Calculations on Ba2SiO4 [I-43d] with r2SCAN0 (remark: without LO-TO splitting) yield a highest zone-center phonon frequency of 955 cm⁻¹. Measurements on Ba2SiO4 (Pnma) find a highest zone-centre phonon of 910 cm⁻¹ (powder, Raman).
With DFT-HSE06, we obtain for RbK3Na4S4 [I4mm, tetragonal] (applied [100]–[001] shear of +1.8%) a calculated smallest direct gap of 3.524 eV.
With PET-OMAD-S (machine-learned potential), we obtain for Pd5Ag3 [Cmmm, orthorhombic] (+0.8% axial strain in the [010] direction) a volume of 15.3 Å³ per atom.
Calculations on Ni12Ga3Si [P4/mmm, tetragonal] with DFT-r2SCAN (remark: metallic, and in good metals electrons carry most of the heat) yield a bulk over shear modulus of 2.14, a longitudinal sound speed of 6.19 km/s, a transverse sound speed of 3.32 km/s, a mean sound speed of 3.71 km/s, a Debye temperature of 498 K and a minimum lattice thermal conductivity of 1.5 W/(m K).
Calculations on In(001) [I4/mmm]/BaAu2O4(100) [I41/a] with r2SCAN+rVV10 with HSE06 band edges (remark: this method failed a lab check: a barrier's change between two metals on one substrate) yield an electron barrier of 0.22 eV and a hole barrier of 2.78 eV.
With DFT-r2SCAN, we obtain for Sc2Ni3Ru [P63/mmc, hexagonal] a quadrupole coupling size (Ni) of 7.45 MHz, a highest NQR line (Ni) of 3.73 MHz, a field gradient Vzz (Ru) of -2.23 ×10²¹ V/m², a field gradient's asymmetry (Ru) of 0.00, a quadrupole coupling size (Ru) of 24.8 MHz and a highest NQR line (Ru) of 7.43 MHz.
Calculations on ScIrPtIn [I-4m2, tetragonal] with DFT-r2SCAN yield a volume of 16.9 Å³ per atom.
Calculations on Na2ZnSnSSe3 [Cm, monoclinic] with DFT-PBEsol yield a volume of 24.8 Å³ per atom.
With r2SCAN+rVV10, we obtain for Rb2NaTl3Br6 [C2/m, monoclinic] a mean Bader basin volume (Rb) of 28.4 Å³, a mean Bader basin volume (Na) of 10.4 Å³, a mean Bader basin volume (Tl) of 33.8 Å³ and a mean Bader basin volume (Br) of 42.8 Å³.
Calculations on NdCuMnTe3 [Cmcm, orthorhombic] with DFT-HSE06 (remark: 4f levels left out) yield a calculated least direct gap of 1.11 eV.
Calculations on YPd2Si2 [I4/mmm] with DFT-r2SCAN yield a shear modulus of 59.5 GPa, a Young's modulus of 157 GPa, a Poisson ratio of 0.32, a density of 7.00 g/cm³, a hydrostatic bulk modulus of 140 GPa and a universal anisotropy index of 0.29.
Calculations on AgAuS4 [P2/c, monoclinic] with DFT-r2SCAN yield an energy above hull of 14 meV/atom, a cohesive energy of 3.09 eV/atom, a density of 5.73 g/cm³ and a formation energy with spin-orbit coupling of -0.074 eV/atom.